{"formula": "Mn2Ti3W(PO4)6", "sg": "R3, no. 146", "xc": "r²SCAN+U", "bulk modulus [GPa]": 129}
{"formula": "K3Zn2PtO6", "sg": "C2/m, no. 12", "xc": "r²SCAN", "magnetization [T]": 0.076, "spin polarization at the Fermi level [%]": -99}
{"formula": "Mg2ZrCu4Ge", "sg": "P4/mmm, no. 123", "xc": "SOGGA", "enthalpy of formation [eV atom⁻¹]": -0.05}
{"formula": "Mg2VO3", "sg": "Immm", "case": "+2% uniaxial strain along [010]", "xc": "PET-OMat-S+D3(BJ) (machine-learned potential)", "cell volume per atom [A^3/atom]": 9.9}
{"formula": "Li2La2Ge3", "sg": "Cmcm, no. 63", "xc": "r²SCAN", "DOS at the Fermi level [per eV per atom]": 0.16}
{"formula": "C20H20F6O4PS12", "sg": "P-1, no. 2", "case": "at 0.5 GPa", "xc": "rVV10", "cell volume per atom [A^3/atom]": 11.4, "lab value": "C20H20F6O4PS12 (P-1) at ambient pressure: volume 12.20 Å³/atom (293 K, diffraction)"}
{"formula": "InBrCl2", "sg": "C2/m, no. 12", "xc": "r²SCAN+rVV10", "enthalpy of formation [eV atom⁻¹]": -1.30}
{"formula": "amorphous Sb19As12Te38Se31", "xc": "r²SCAN+rVV10", "remark": "a learned potential made the glass", "harmonic specific heat at 500 K [J/(g K)]": 0.235, "harmonic specific heat at 600 K [J/(g K)]": 0.235}